Reported measurements

Task: give the experimental result for Sc2Pd2O7 (pyrochlore, Fd-3m, 88 atoms per cell).
Answer: conventional cell volume 942.3 Å³, or 10.71 Å³ per atom

Q: What conventional cell volume has been measured for VSe2 (CdI2 type, P-3m1, 3 atoms per cell)?
A: 59.43 Å³, or 19.81 Å³ per atom.

Q: What conventional cell volume has been measured for Na6PbO5 (I4mm, Z = 2, diffraction)?
A: 329.4 Å³, or 13.72 Å³ per atom.

Q: What conventional cell volume has been measured for Na4Al3Si3ClO12 (P-43n, Z = 2, 316 K, diffraction)?
A: 701.9 Å³, or 15.26 Å³ per atom.

Q: What conventional cell volume has been measured for InHO2 (Pa-3, Z = 4, powder, X-ray diffraction)?
A: 150.2 Å³, or 9.38 Å³ per atom.

Q: What conventional cell volume has been measured for Pt3Sc (Cu3Au type, Pm-3m, 4 atoms per cell)?
A: 61.82 Å³, or 15.45 Å³ per atom.

Q: What conventional cell volume has been measured for Ta2CrB2 (P4/mbm, Z = 2, powder, experimental cell quoted from ICSD 613557)?
A: 112.7 Å³, or 11.27 Å³ per atom.

Q: What conventional cell volume has been measured for H3C5N3 (P212121, 44 atoms per cell, 295 K, diffraction)?
A: 518.7 Å³, or 11.79 Å³ per atom.

Task: give the experimental result for NiCr2O4 (spinel, Fd-3m, 56 atoms per cell).
Answer: conventional cell volume 571.8 Å³, or 10.21 Å³ per atom

Task: give the experimental result for ZnMnO3 (ilmenite, R-3, hexagonal axes, 30 atoms per cell, 298 K).
Answer: conventional cell volume 294.6 Å³, or 9.82 Å³ per atom

Task: give the experimental result for KBiSCl2O4 (P212121, Z = 4, 293 K, diffraction).
Answer: conventional cell volume 717 Å³, or 19.92 Å³ per atom

Task: give the experimental result for HoAl7Au3 (R-3c, hexagonal axes, Z = 6, diffraction).
Answer: conventional cell volume 1161 Å³, or 17.58 Å³ per atom

Q: What conventional cell volume has been measured for Ag2NiFeF7 (Imma, Z = 4, powder)?
A: 584.5 Å³, or 13.28 Å³ per atom.

Task: give the experimental result for PdBi (sobolevskite, P63/mmc, 4 atoms per cell).
Answer: conventional cell volume 88.17 Å³, or 22.04 Å³ per atom

Task: give the experimental result for TbBi2ClO4 (P4/mmm, Z = 1, diffraction).
Answer: conventional cell volume 133 Å³, or 16.63 Å³ per atom

Task: give the experimental result for Na2FeH4C5N6O3 (Pnnm, Z = 4, 100 K, diffraction).
Answer: conventional cell volume 1131 Å³, or 13.47 Å³ per atom

Task: give the experimental result for Hf2Si (tetragonal, I4/mcm, 12 atoms per cell).
Answer: conventional cell volume 218.8 Å³, or 18.23 Å³ per atom

Q: What conventional cell volume has been measured for CeBPt2 (P6222, 12 atoms per cell, diffraction)?
A: 205.8 Å³, or 17.15 Å³ per atom.

Task: give the experimental result for CsAu3Se2 (P-3m1, Z = 1, diffraction).
Answer: conventional cell volume 177.8 Å³, or 29.64 Å³ per atom

Task: give the experimental result for C3H5O6N5 (P-1, Z = 2, 173 K, diffraction).
Answer: conventional cell volume 373.8 Å³, or 9.84 Å³ per atom

Task: give the experimental result for Al2Ca (cF24, Fd-3m, 24 atoms per cell).
Answer: conventional cell volume 523.6 Å³, or 21.82 Å³ per atom

Task: give the experimental result for SrH6C4O7 (P21, 36 atoms per cell, 298 K, diffraction).
Answer: conventional cell volume 365.4 Å³, or 10.15 Å³ per atom

Q: What conventional cell volume has been measured for PIr2 (Fm-3m, 12 atoms per cell, diffraction)?
A: 169.6 Å³, or 14.13 Å³ per atom.

Task: give the experimental result for C6H11PO4N2 (C2221, Z = 4, 293 K, diffraction).
Answer: conventional cell volume 932.4 Å³, or 9.71 Å³ per atom